Simulation summary

Ca3Ir2Zn3 in Cmcm by r²SCAN => ΔE_hull 48 meV/atom, cohesion energy 3.54 eV per atom, DOS at EF 0.34 per eV per atom, γ_band 6.48 mJ/(mol K²), theoretical density 6.84 g/cc, energy of formation including the spin-orbit interaction -0.408 eV per atom
AlNi in Pmmn, orthorhombic by PET-OMAD-S (machine-learned potential) => frequency of the lowest Γ-point optical mode (negative values denote imaginary frequencies) 61.19 cm^-1, linear CTE α_avg (300 K) 12.34 ppm/K, Grüneisen parameter at 300 K 1.825, isobaric heat capacity at 300 K 45.32 J/(mol K), entropy (298.15 K) 51.42 J/(mol K); vs experiment: AlNi (B2 (CsCl type), Pm-3m): linear thermal expansion coefficient 15.1 10⁻⁶/K; AlNi (CsCl type, Pm-3m): standard entropy 12.93 cal/(mol K) (298 K); AlNi (Pm-3m): heat capacity 45.9 J/(mol K) (300 K)
Al2S14SiY6 in P3, trigonal by r²SCAN => Cv (T = 50 K) 108 J/(mol K), Cv (T = 100 K) 281 J/(mol K), Cv (T = 200 K) 451 J/(mol K), Cv (T = 298 K) 508 J/(mol K), Cv (T = 600 K) 557 J/(mol K), Cv (T = 1000 K) 568 J/(mol K)
Pt3W in P4/mmm, tetragonal by PET-OMAD-S (machine-learned potential) => frequency of the lowest Γ-point optical mode (negative values denote imaginary frequencies) 75.14 cm^-1, linear CTE α_avg (300 K) 7.424 ppm/K, Grüneisen parameter at 300 K 2.323, isobaric heat capacity at 300 K 97.96 J/(mol K), entropy (298.15 K) 153.64 J/(mol K)
Ca3In2Zn2 in Cmmm, orthorhombic by r²SCAN => ΔE_hull 37 meV/atom, cohesion energy 2.43 eV per atom, DOS at EF 0.47 per eV per atom, γ_band 7.70 mJ/(mol K²), theoretical density 4.48 g/cc
Ag2S2O7 in P-1 by r²SCAN => Cv (T = 50 K) 68 J/(mol K), Cv (T = 100 K) 110 J/(mol K), Cv (T = 200 K) 157 J/(mol K), Cv (T = 298 K) 189 J/(mol K), Cv (T = 600 K) 239 J/(mol K), Cv (T = 1000 K) 258 J/(mol K)
Ta2CrFe2Ru in C2/m by PBEsol+DMFT => electronic heat capacity coefficient 23.826 mJ/(mol K²)
Ni3Rh3Ir2 in C2/m by r²SCAN => ΔE_hull 51 meV/atom, cohesion energy 5.53 eV per atom, DOS at EF 1.21 per eV per atom, γ_band 22.88 mJ/(mol K²), theoretical density 14.06 g/cc, energy of formation including the spin-orbit interaction 0.024 eV per atom
AlLiPd3 in Cmcm, orthorhombic by r²SCAN => ΔE_hull 0.0 meV/atom, cohesion energy 4.20 eV per atom, DOS at EF 0.25 per eV per atom, γ_band 2.95 mJ/(mol K²), theoretical density 8.59 g/cc
CuO6Pd2Pt in Cmmm, orthorhombic by r2SCAN+U => ΔE_hull 31 meV/atom, DOS at EF 0.15 per eV per atom, γ_band 3.5 mJ/(mol K²), theoretical density 8.54 g/cc, energy of formation including the spin-orbit interaction -0.678 eV per atom
Bi2Mg4N in I4/mmm, tetragonal by r²SCAN => ΔE_hull 55 meV/atom, cohesion energy 2.79 eV per atom, DOS at EF 0.36 per eV per atom, γ_band 6.02 mJ/(mol K²), theoretical density 6.17 g/cc, energy of formation including the spin-orbit interaction -0.484 eV per atom
3R-AgFeO2 by r2SCAN+U => Cv (T = 50 K) 17.2 J/(mol K), Cv (T = 100 K) 37.6 J/(mol K), Cv (T = 200 K) 66.4 J/(mol K), Cv (T = 298 K) 80.8 J/(mol K), Cv (T = 600 K) 94.4 J/(mol K), Cv (T = 1000 K) 97.6 J/(mol K)
La3NiSi3 in Imm2, orthorhombic by r²SCAN => ΔE_hull 27 meV/atom, cohesion energy 5.12 eV per atom, DOS at EF 0.63 per eV per atom, γ_band 10.36 mJ/(mol K²), theoretical density 5.63 g/cc
full-Heusler MgPd2Sb by a learned potential, harmonic, on a structure that the potential relaxed and DFT didn't => edge ratio ν_high/ν_low of the lowest-lying vibrational band gap predicted by an ML potential (1 for a gapless spectrum) 1.36, ZPE (MLIP) 24.1 meV/atom, vibrational contribution to the entropy at T = 298 K (ML potential) 164.8 J/(mol K)
Pd4AuBi in C2/m by r²SCAN => ΔE_hull 34 meV/atom, cohesion energy 3.86 eV per atom, DOS at EF 0.41 per eV per atom, γ_band 5.82 mJ/(mol K²), theoretical density 13.62 g/cc, energy of formation including the spin-orbit interaction -0.134 eV per atom
BaSrIn2 in Pmm2 by r²SCAN => ΔE_hull 45 meV/atom, cohesion energy 2.68 eV per atom, DOS at EF 0.46 per eV per atom, γ_band 4.32 mJ/(mol K²), theoretical density 5.34 g/cc